Crystal	Symmetry	Case	Theory	Remark	Result	lab value
Rb2ZrS4	Pbca	-	r2SCAN+rVV10	-	magnetization M 0.00 Bohr magnetons per atom	-
hexagonal lanthanum oxide	P3̄m1, trigonal	+1.5% biaxial strain in the (0001) plane	PET-OMAD-S (machine-learned potential)	doubtful: it relaxed to a cell whose proportions differ from the given one's by over 8%	E_strain 7.078 meV atom⁻¹; half-trace of the in-plane stress tensor (compression negative) 4.187 GPa	-
Sr₂H₂BrCl	P4mm, tetragonal	-	rev-vdW-DF2	-	volume per atom 20.7 Å³ per atom	-
LaNi4Al	Cmmm	-	r2SCAN	-	enthalpy of formation -0.42 eV per atom	LaNi4Al (alloy, P6/mmm): formation enthalpy -283.2 kJ/mol (298.15 K, solution calorimetry in HCl)
BaSrTh₂N₄	P6̄m2, hexagonal	gap: HSE06, wavelength: 589, thickness: 500	an independent-particle absorption spectrum (r2SCAN+rVV10, shifted to HSE06's gap)	-	theoretical offset of the absorption edge above Eg 0.24 eV; refractive index at 589 nm 2.96; birefringence at 589 nm 0.231	-
Rb₂SeBr₆	Fm3̄m, cubic	-	rev-vdW-DF2	-	volumetric mass density 4.19 g/cm³; decomposition energy ΔEd (compound minus competing phases) -84 meV atom⁻¹	-
RuMoN	P4/nmm, tetragonal	-	PBEsol	doubtful	ρ × λ parallel to the c axis 26.36 10⁻¹⁶ Ω m²	-
YWC₂	P6₃/mmc, hexagonal	-	PBE	-	enthalpy of formation -0.14 eV per atom	-
KCuCoF₇	Pc, monoclinic	-	r2SCAN+U	-	volume per atom 13.0 Å³ per atom	-
CuBrCl	P2₁, monoclinic	-	r2SCAN+rVV10	-	theoretical E_gap 0.61 eV	-
Zn₂InGaO₅	P6₃/mmc, hexagonal	-	r2SCAN	-	enthalpy of formation -1.82 eV per atom	-
Al₂PSb	P3m1, trigonal	-	PET-OMAD-S (machine-learned potential)	-	bulk modulus K 62 GPa	-
MoPb₁₂S₂	R3m, rhombohedral	-	r2SCAN+rVV10	-	volumetric mass density 10.62 g/cm³; decomposition energy ΔEd (compound minus competing phases) 46 meV atom⁻¹; E_coh 3.45 eV per atom; D(EF) 0.53 per eV per atom	-
Li₄Eu₃Sb₄	Immm, orthorhombic	-	r2SCAN+rVV10	-	maximum magnetic moment on an individual atom 6.86 μB; saturation magnetisation μ_0M_s 0.90 T; absolute spin polarisation at the Fermi level 82 %; energy of the lowest non-ferromagnetic order relative to the ferromagnetic state 5 meV per magnetic atom	-
zinc metavanadate	C2, monoclinic	+2.4% biaxial strain in the (001) plane	PBE0	doubtful: this method may have relaxed the cell to another structure than the given one	theoretical E_gap 4.74 eV	unstrained ZnV2O6 (C2/m): band gap 2.09 eV (powder, diffuse reflectance)
delta-titanium nitride	-	-	PBE	-	density of states N(E) averaged over approximately EF ± 0.4 eV 0.401 states/eV per atom	-